Simulation summary

## orthorhombic AgRb2BrCl3 (Amm2)
r2SCAN+rVV10 results
V/N: 33.3 Å³/atom

## tetragonal copper mercury aluminum sulfide CuHg2AlS4 (I-4)
PBEsol results
V/N: 21.3 Å³/atom

## monoclinic copper vanadium oxide CuVO3 (C2/m)
r2SCAN results
V/N: 11.8 Å³/atom

## rhombohedral Pt3Pd5 intermetallic (R-3m)
r2SCAN results
V/N: 15.0 Å³/atom

## orthorhombic Cu4Se3S (Pmn21)
r2SCAN results
V/N: 19.3 Å³/atom

## orthorhombic Ti6NbAl5 intermetallic (Cmmm), biaxial ε_∥ = +0.8%, (010) plane
PBEsol results
V/N: 16.2 Å³/atom

## trigonal hafnium niobium vanadium nitride HfNb3V2N6 (P3m1)
r2SCAN results
V/N: 10.1 Å³/atom

## orthorhombic Ti2Cu7 intermetallic (Fmmm)
EAM (force field) results
V/N: 13.3 Å³/atom

## tetragonal strontium nickel palladium arsenide Sr2Ni3PdAs4 (P-4m2)
r2SCAN results
V/N: 17.8 Å³/atom

## monoclinic HgZn2Ge3As6 (C2)
r2SCAN results
V/N: 23.5 Å³/atom

## orthorhombic Cu2GeTe3 (Imm2)
HISS results
V/N: 26.7 Å³/atom

## SrTi0.25Nb0.75O3 (Pm-3m), randomly substituted solid solution
r2SCAN results
V/N: 12.8 Å³/atom

## In4GaP3Sb2 (R3m), +0.8% biaxial strain in the (11-20) plane
PET-OMAD-S (machine-learned potential) results
V/N: 28.0 Å³/atom

## trigonal Co4Rh5Pt intermetallic (P-3m1)
r2SCAN results
V/N: 12.9 Å³/atom

## Mg7Sn (P-6m2)
r2SCAN results
V/N: 22.5 Å³/atom

## NaScB14 (Imma)
r2SCAN results
V/N: 8.2 Å³/atom

## beta-cristobalite SiO2 (I-42d)
PBEsol results
V/N: 15.3 Å³/atom
lab value: SiO2 (P3121): volume = 12.58 Å³/atom (diffraction)

## hexagonal LiBeBi intermetallic (P63mc)
PET-OMAD-S+D3(BJ) (machine-learned potential) results
V/N: 17.1 Å³/atom

## Rh2Ni2MgIn3 (Fmmm)
MACE-MPA-0 (machine-learned potential) results
V/N: 16.0 Å³/atom

## rhombohedral lanthanum yttrium sulfide La3YS6 (R-3)
r2SCAN+rVV10 results
V/N: 28.8 Å³/atom

## GdMnRuGe2 (I-4m2)
MACE-MPA-0 (machine-learned potential) results
remark: not the ground state
V/N: 17.7 Å³/atom

## monoclinic Hf2S3Se (Pm)
vdW-DF-cx results
V/N: 22.7 Å³/atom

## monoclinic manganese iron oxide Mn13Fe3O32 (C2/m)
r2SCAN+U results
V/N: 10.9 Å³/atom

## V0.067Be0.933Te (F-43m), randomly substituted solid solution
r2SCAN results
V/N: 23.2 Å³/atom